Q: What does PBEsol give for TiRhCoCu [Pmmm]?
A: The E_form is -0.39 eV per atom.

Task: estimate the r2SCAN result for brookite titanium dioxide [Pbca].
Answer: wavenumber of the most intense Raman band 154 cm^-1, percentage contribution of the strongest mode to the total integrated Raman intensity 26, Raman scattering efficiency of the most intense mode 2100 ×10⁻⁹ per cm per sr, Raman scattering efficiency dS/dΩ summed over all modes 7900 ×10⁻⁹ per cm per sr and average electronic permittivity εel 6.37
As measured, TiO2 (P42/mnm) has an electronic permittivity of 6.34 (average over crystal directions).

Q: What does r2SCAN give for Ca4LuO(BO3)3 [Cm]?
A: The volume is 12.2 Å³ per atom.

Task: estimate the r2SCAN result for Bi4Ti3O12 [Pc].
Answer: n for E ∥ (θ = 64° from z, φ = 0° from x) 2.461, n for E ∥ (θ = 26° from z, φ = 180° from x) 2.475 and nb 2.559
Measurements on Bi4Ti3O12 (phase not stated) find a refractive index of 2.59 (single crystal).

Task: estimate the r²SCAN+rVV10 result for triclinic C12H10AgN5O3 [P-1].
Answer: average QTAIM charge of Ag 0.67 e, average QTAIM charge of C 0.17 e, average QTAIM charge of O -0.58 e, average QTAIM charge of N -0.40 e and average QTAIM charge of H 0.10 e

Q: What does WC give for a (11-20)-oriented hexagonal LiBa2AgP2 surface [P-6m2] (film 11.1 angstroms in thickness) (remark: doubtful: it includes the strain energy of another functional's geometry)?
A: The γ_surf is 0.81 J m⁻².

Task: estimate the r2SCAN result for monoclinic VFeGe [C2/m].
Answer: worst-axis ρ0λ 24.4 ×10⁻¹⁶ Ω m²

Task: estimate the r²SCAN shifted to the HSE06 gap result for monoclinic Ca2P2Se6 [P2_1/c].
Answer: n(0) 2.50, high-frequency dielectric constant 6.27, index of refraction n for 589 nm light 2.67, long-wavelength birefringence 0.081, birefringence at 589 nm 0.093 and constringence 12

Task: estimate the PBEsol result for beta-aluminum titanate [Cmcm] (uniaxial strain ∥ [001]: +2%, transverse dimensions constant).
Answer: calculated band-gap energy 3.06 eV

Q: What does r²SCAN+rVV10 give for hexagonal La6RhTe2 [P-62m]?
A: The E_form is -1.01 eV per atom.

Q: What does r2SCAN give for the (100) surface of LaPd2Al2 [P4/nmm] (ending in LaPd2Al2 over LaPd2Al2)?
A: The displacement of surface lanthanum atoms away from the middle of the slab is -0.19 Å.

Task: estimate the PBEsol result for Nb2TiTaC4 [P3m1] (remark: without LO-TO splitting).
Answer: top zone-centre optical mode 681 cm^-1

Q: What does r2SCAN give for orthorhombic Sr4AlSn3 [Pmm2]?
A: The reflectance at 450 nm is 41 %, the reflectance at 550 nm is 46 %, the reflectance at 633 nm is 41 % and the reflectance at 650 nm is 40 %.

Q: What does r2SCAN give for tetragonal AgCuHgSiSe4 [I-4]?
A: The shear modulus μ is 19 GPa and the Young's modulus E is 52 GPa.

Q: What does TASK give for orthorhombic IrAsTe [Pca2_1]?
A: The E_onset (α = 10 μm⁻¹) is 2.182 eV, the reflectance at 589 nm is 44.20 %, the index of refraction n for 589 nm light is 4.950, the imaginary refractive index (589 nm) is 0.276, the index of refraction n for 193 nm light is 2.007 and the imaginary refractive index (193 nm) is 2.621.

Q: What does HSE06 give for monoclinic ScSnF7 [P2_1/c]?
A: The calculated band-gap energy is 7.68 eV.

Task: estimate the r²SCAN shifted to the HSE06 gap result for Na4YSc3Se8 [R-3m].
Answer: calculated energy difference ΔE (absorption onset minus band gap) 0.71 eV, direct absorption onset at α = 10 μm⁻¹ 3.14 eV, coefficient of direct absorption for 589 nm light 0.00 per μm and maximum theoretical PV efficiency for a 0.5-micrometer-thick absorber (direct absorption only) 5.4 %

Task: estimate the r2SCAN result for W4MoCr5 [P4/mmm].
Answer: average QTAIM charge of W -0.25 e, average QTAIM charge of Mo -0.13 e and average QTAIM charge of Cr 0.23 e

Task: estimate the mBEEF result for NbTi2 [Fd-3m].
Answer: net spin moment 0.74 μ_B/atom

Task: estimate the r²SCAN+rVV10 result for SnS on ZrNCl (remark: unreliable, as it has next to no gap).
Answer: interlayer binding energy 13.44 meV/Å², interlayer spacing 3.441 Å and interface dipole barrier 0.096 eV

Task: estimate the r²SCAN+rVV10 result for Rb3YPu2S6 [C2/m].
Answer: net spin moment 0.00 μ_B/atom

Task: estimate the r2SCAN result for BaZr4N6 [Cmcm].
Answer: distance to the convex hull 13 meV/atom, cohesive energy of the solid 6.56 eV per atom and crystal density 6.36 g/cm³

Q: What does r²SCAN+SOC give for Sr3GeS4 [Pmm2]?
A: The SOC-induced valence-band spin splitting is 20 meV, the SOC-induced conduction-band spin splitting is 61 meV and the spin-splitting coefficient α for conduction electrons is 0.43 eV Å.

Q: What does r2SCAN give for calciotantite (CaTa4O11)?
A: The rms displacement of O along one axis at 0 K is 5.5 pm, the rms displacement of O along one axis at 300 K is 8.2 pm, the rms displacement of Ca along one axis at 0 K is 5.1 pm, the rms displacement of Ca along one axis at 300 K is 9.0 pm, the rms displacement of Ta along one axis at 0 K is 2.7 pm and the rms displacement of Ta along one axis at 300 K is 6.1 pm.

Task: estimate the HSE06 result for tetragonal Nb2CoIrSi2 [P-4m2].
Answer: volume 15.7 Å³ per atom

Task: estimate the rVV10 result for HfSe3 [P21/m] (-1.5% biaxial strain in the (001) plane, other dimensions held) (remark: without LO-TO splitting).
Answer: top zone-centre optical mode 250 cm^-1
Experimentally, unstrained HfSe3 (P21/m) has a highest zone-centre phonon of 296 cm⁻¹ (Ag diatomic Se-Se stretch, Raman).

Q: What does r²SCAN with HSE06's shift give for amorphous zinc indium hafnium oxide (Zn0.46In0.39Hf0.15O1.345) (remark: a learned potential made the glass)?
A: The real part of the refractive index at 633 nm is 2.087.

Q: What does r2SCAN give for rhombohedral Mg4ZnSn [R-3m]?
A: The average QTAIM charge of Mg is 1.42 e, the average QTAIM charge of Zn is -2.82 e and the average QTAIM charge of Sn is -2.85 e.

Task: estimate the r2SCAN result for the (10-1) surface of MgVN2 [P2/c].
Answer: γ_surf 1.11 J m⁻²

Q: What does r2SCAN give for triclinic Y3Fe2Al4 [P-1]?
A: The Fermi-level DOS projected onto Y 4d orbitals (per eV per Y atom) is 0.75, the Fermi-level DOS projected onto Fe 3d orbitals (per eV per Fe atom) is 0.87 and the Fermi-level DOS projected onto Al 3p orbitals (per eV per Al atom) is 0.26.

Q: What does r2SCAN give for HfCr2Pt9 [P4/mmm]?
A: The absolute value of the nuclear quadrupole coupling constant of chromium is 0.847 MHz and the highest pure quadrupole resonance frequency of chromium is 0.424 MHz.

Task: estimate the PBEsol+DMFT at 600 K with a fixed double counting result for orthorhombic Nb3GaC [Cmcm].
Answer: share of the density of states projected onto magnetic ions at the poorer gap edge in dynamical mean-field theory (0 if there is no gap or a wide band sets it) 0.00 %